According to LC-ωPBE, CsGeO₆Br (#149) has a theoretical smallest direct gap of 9.214 eV.
According to HSE06@PBE, Mg₂SiGeO₆ (#1) (+1.5% uniaxial deformation along [001]) has a theoretical smallest direct gap of 2.595 eV.
According to HSE06+D3, AuS2Cl (C2221) has a theoretical smallest direct gap of 1.910 eV and a median energy of the optical transitions of 3.235 eV.
At the EV93 level, InBN₂ (#115) ((110) biaxial strain, ε = +0.75%) shows a theoretical smallest direct gap of 0.858 eV.
According to r2SCAN, In3Ga5P8 (P3m1) has a theoretical smallest direct gap of 1.044 eV.
At the ωB97X level, Cd₃S₂Te (#186) shows a theoretical smallest direct gap of 4.947 eV.
At the PBEsol level, Cd₃SeTe₂ (#44) shows a theoretical smallest direct gap of 0.473 eV.
At the r2SCAN level, MgGa2SSe3 (P1) shows a theoretical smallest direct gap of 2.618 eV.
At the r2SCAN level, a sheet of SbGaTe₃ (#11) (1 layer thick) shows a theoretical smallest direct gap of 0.657 eV.
At the GW (G0W0@r2SCAN) level, C22H10Cl4N2 (P-1) (at 6 GPa) shows a theoretical smallest direct gap of 2.759 eV.
According to PBEsol+D3(BJ), Sr₃Al₂O₆ (#139) ((100) biaxial strain, ε = -2.4%) has a theoretical smallest direct gap of 2.291 eV. As measured, unstrained Sr3Al2O6 (Pa-3) has a band gap of 6.3 eV.
At the r2SCAN+D3(BJ) level, SiF₄ (#15) ((001) biaxial strain, ε = -1%) shows a theoretical smallest direct gap of 8.968 eV.
At the HSE06 level, Al₂NP (#31) (pressure: 12 GPa) shows a theoretical smallest direct gap of 1.176 eV.
At the LAK level, c-Zr₃N₄ shows a theoretical smallest direct gap of 1.172 eV. In the lab, it shows a band gap of 1.6 eV (cubic Th3P4 type, direct; spectroscopy combined with theory, soft X-ray spectroscopy).
According to vdW-DF, KAgGeCl₆ (#216) has a theoretical smallest direct gap of 1.240 eV.
At the SCAN0 level, In5P2AsSb2 (I-4m2) shows a theoretical smallest direct gap of 0.983 eV.
At the PBEsol level, Ga₄Al₃As₇ (#1) shows a theoretical smallest direct gap of 1.026 eV.
At the rVV10+U level, USbAsO₆ (#8) shows a theoretical smallest direct gap of 2.450 eV.
According to r2SCAN+D3(BJ), AgAlS₂ (#156) ((101̄0) biaxial strain, ε = -1%) has a theoretical smallest direct gap of 2.566 eV. Experimentally, unstrained AgAlS2 (chalcopyrite, I-42d) has a band gap of 3.13 eV.
According to LDA, NaH₃N₃C₃O₃Cl (#160) ((0001) biaxial strain, ε = -1.5%) has a theoretical smallest direct gap of 4.920 eV.
According to PBE0-1/3, AgBC₄PN₃ (#160) has a theoretical smallest direct gap of 6.594 eV.
At the GW (G0W0@HSE06) level, BiAuTe₂ (#166) shows a theoretical smallest direct gap of 1.626 eV.
At the vdW-DF-cx level, CaSnSb2O8 (C2/m) shows a theoretical smallest direct gap of 0.233 eV.
At the HSE06+D3(BJ) level, a sheet of Ti₂Pt₃S₅Se₅ (#8) (N = 2 layers) shows a theoretical smallest direct gap of 0.841 eV.
At the PBEsol level, Ga5PAs4 (I-4m2) shows a theoretical smallest direct gap of 0.665 eV. In the lab, GaP0.2As0.8 (alloy, F-43m) shows a band gap of 1.67 eV (polycrystal, 1e+17 carriers per cm³, 300 K, direct, electroreflectance).
According to HSE06, the (100) facet of BeZnGe₂As₄ (#82) (slab thickness = 13.8 Å) has a theoretical smallest direct gap of 1.486 eV.
According to EV93, SrHfO3 (Cmcm) has a theoretical smallest direct gap of 4.390 eV. In experiments on SrHfO3 (Pnma), the band gap is 6.1 eV (film, spectroscopic ellipsometry).
At the HSE06 level, Ba3Sr2Nb4O15 (P3m1) shows a theoretical smallest direct gap of 4.235 eV.
At the HSE06 level, the (112̄0) facet of YScCSe (#186) (slab thickness = 7.2 Å) shows a theoretical smallest direct gap of 1.872 eV.
According to HISS, β-Y₂Si₂O₇ (#12) has a theoretical smallest direct gap of 7.493 eV.
According to HLE17, Sn2Ta2O7 (C2/m) has a theoretical smallest direct gap of 2.221 eV.
According to HISS, RbLiH₂I₄ (#23) has a theoretical smallest direct gap of 5.037 eV and a hole mass (harmonic mean over directions) of 0.782 m_e.